Simulation summary

Formula; Symmetry; System; Functional; Result; observed
Al2 C2 Sn1; #164; -; SevenNet-l3i5 (machine-learned potential); lowest optical phonon at the zone centre (negative if imaginary) -148.5 cm⁻¹; -
Mo1 O4 W1; #8; -; PET-OMAD-S+D3(BJ) (machine-learned potential); lowest optical phonon at the zone centre (negative if imaginary) 191.0 cm⁻¹; -
soda niter (NaNO₃); -; -; GGA-PBEsol; "lowest optical phonon at the zone centre (negative if imaginary) 68.88 cm⁻¹; mean electronic relative permittivity 2.281; long-wavelength refractive index (mean over directions) 1.510; birefringence (extraordinary less ordinary index) -0.231"; refractive index = 1.5 (nitratine, at 589 nm, mean refractive index), size of the birefringence = 0.2485 (single crystal, at 589 nm)
half-Heusler YNiSb; -; -; GGA-PBEsol; "lowest optical phonon at the zone centre (negative if imaginary) 172.9 cm⁻¹; mean lattice thermal conductivity at 300 K 9.577 W/(m K); mean lattice thermal conductivity at 300 K with a single isotope of each element 9.839 W/(m K)"; thermal conductivity = 2.3 W/(m K) (300 K, lattice part)
VTaCO; P-6m2; -; GGA-PBEsol; lowest optical phonon at the zone centre (negative if imaginary) 56.80 cm⁻¹; -
cubic AlP; -; biaxially strained by -1.6% in the (110) plane; GGA-PBEsol; "lowest optical phonon at the zone centre (negative if imaginary) 442.9 cm⁻¹; mean lattice thermal conductivity at 300 K 84.80 W/(m K); mean lattice thermal conductivity at 300 K with a single isotope of each element 84.80 W/(m K)"; unstrained AlP (sphalerite, F-43m): thermal conductivity = 92 W/(m K) (300 K)
cubic BaF₂; #225; under 5 GPa pressure; GGA-PBEsol; "lowest optical phonon at the zone centre (negative if imaginary) 219.7 cm⁻¹; mean lattice thermal conductivity at 300 K 16.61 W/(m K); mean lattice thermal conductivity at 300 K with a single isotope of each element 16.70 W/(m K)"; BaF2 (Fm-3m) at ambient pressure: thermal conductivity = 0.109 W/(cm K) (single crystal, 305 K)
zinc-blende GaP; -; biaxially strained by -1.5% in the (001) plane; GGA-PBEsol; "lowest optical phonon at the zone centre (negative if imaginary) 363.4 cm⁻¹; mean lattice thermal conductivity at 300 K 112.9 W/(m K); lattice thermal conductivity across the c axis at 300 K 111.2 W/(m K); lattice thermal conductivity along the c axis at 300 K 116.4 W/(m K); mean lattice thermal conductivity at 300 K with a single isotope of each element 127.2 W/(m K)"; unstrained GaP (F-43m): thermal conductivity = 100 W/(m K) (300 K), thermal conductivity = 75.2 W/(m K) (300 K), thermal conductivity = 110 W/(m K) (300 K)
Ag2 Pb1 S2; #164; -; vdW-DF-C09; lowest optical phonon at the zone centre (negative if imaginary) 60.64 cm⁻¹; -
Al1 Ga1 N2; #166; -; PET-MAD-S 1.6 (machine-learned potential); lowest optical phonon at the zone centre (negative if imaginary) 136.0 cm⁻¹; -
Ge1 Si3; #31; under biaxial strain of +3% in the (010) plane, other dimensions fixed; GGA-PBEsol; lowest optical phonon at the zone centre (negative if imaginary) 97.34 cm⁻¹; -
hcp Ag; #194; -; PBE+rVV10L; lowest optical phonon at the zone centre (negative if imaginary) 65.23 cm⁻¹; -